Simulation summary

orthorhombic W2BiSmO9 (#62)
functional: PBEsol
atomic volume: 14 Å^3/atom
experimental value: volume = 14.09 Å³/atom (293 K, diffraction)

cubic Mn3V3C (#227)
functional: PBEsol
atomic volume: 11 Å^3/atom

orthorhombic Zn5Pt6Ni (#71)
functional: r2SCAN
atomic volume: 14 Å^3/atom

rhombohedral InTl4K3Br8 (#166)
functional: r²SCAN+rVV10
atomic volume: 36 Å^3/atom